LiTi2Si2 (P4/mbm, #127) was studied in DFT-r2SCAN, where its density equals 3.52 g/cm³, its energy above competing phases equals 174 meV/atom, its cohesive energy equals 4.55 eV/atom and its states at Fermi level equals 0.50 per eV per atom.
Within DFT-r2SCAN, YRu2Si2 (I4/mmm) is found to have a density of 6.97 g/cm³, an energy above competing phases of -171 meV/atom, a cohesive energy of 6.18 eV/atom and a states at Fermi level of 0.42 per eV per atom.
LiRh (P-6m2, #187) was studied in DFT-PBE, where its density equals 6.81 g/cm³, its energy above competing phases equals -92 meV/atom, its cohesive energy equals 3.85 eV/atom and its states at Fermi level equals 0.82 per eV per atom.
Within DFT-r2SCAN, stannous fluoride (Pbcn, #60) is found to have a density of 4.96 g/cm³ and a cohesive energy of 4.08 eV/atom. As measured, SnF2 (C2/c) has a density of 4.85 g/cm³ (293 K) and a cohesive energy of 3.81 eV per atom (heats of formation).
Within DFT-r2SCAN, ThOs2B3 (Cmmm, #65) is found to have a density of 14.64 g/cm³, an energy above competing phases of 447 meV/atom, a cohesive energy of 6.92 eV/atom and a states at Fermi level of 0.28 per eV per atom.
Within r2SCAN+rVV10, NaGeNS (Pmn21, #31) is found to have a density of 3.61 g/cm³, an energy above competing phases of 102 meV/atom and a cohesive energy of 3.90 eV/atom.
Within DFT-PBEsol, SrCuP (P63/mmc) is found to have a density of 5.003 g/cm³, a mean distance to the nearest neighbour of 2.618 Å, a lattice constant a of 4.067 Å, a lattice constant c of 8.442 Å and a mean distance from the Cu site to its 3 nearest neighbours of 2.348 Å. As measured, it has a = 4.146, c = 8.376 Å (X-ray diffraction).
Within DFT-r2SCAN, V6S5Cl2 (Cm, #8) is found to have a density of 3.97 g/cm³, an energy above competing phases of 5 meV/atom and a cohesive energy of 4.90 eV/atom.